We ran BLYP on PtAs$_{2}$ (Pa-3) and found that its longitudinal speed of sound is 4.58 km/s, its transverse speed of sound is 2.71 km/s and its Debye temperature is 328 K. Experimentally, it has a Debye temperature of 325 K (approximate).
When BaZrO3 (I4/mcm) (+4.5% shear strain between [110] and [001]) is calculated with r²SCAN, the lowest optical phonon at the zone centre (negative if imaginary) is 41.01 cm⁻¹, the mean electronic relative permittivity is 4.496 and the long-wavelength refractive index (mean over directions) is 2.120. Experimentally, unstrained BaZrO3 (Pm-3m) has an electronic permittivity of 4.
We ran r²SCAN on Ti3O (P312) and found that its bulk modulus is 166 GPa.
When AgCrSe2 (R3m) is calculated with r²SCAN, the mean spins with what they induce (Cr) is 3 μB.
When C$_{5}$H$_{4}$INO (P2$_{1}$/c) is calculated with r2SCAN+rVV10, the electrons per atom (filled shells, N 2p) is 3.5, the band centre from the valence band top (filled shells, N 2p) is -6.10 eV, the electrons per atom (filled shells, I 5p) is 4.9 and the band centre from the valence band top (filled shells, I 5p) is -1.89 eV.
We ran r²SCAN on Er$_{5}$Pt$_{2}$Tl$_{4}$ (Pbam) and found that its density is 12.86 g/cm³, its energy above competing phases is -10 meV/atom and its states at Fermi level is 0.50 per eV per atom.
We ran GGA-PBEsol on Ba3Lu4O9 (R32) (+1.8% shear strain between [11-20] and [1-100]) and found that its calculated band gap is 3.15 eV. Experimentally, unstrained Ba3Lu4O9 (R3) has a band gap of 5.64 eV (powder, diffuse reflectance).
When Pt$_{3}$Se$_{4}$Te$_{2}$ (P3m1) (under uniaxial strain of -0.8% in the [11-20] direction) is calculated with r2SCAN+D3(BJ), the mean transverse strain is 0.402 %.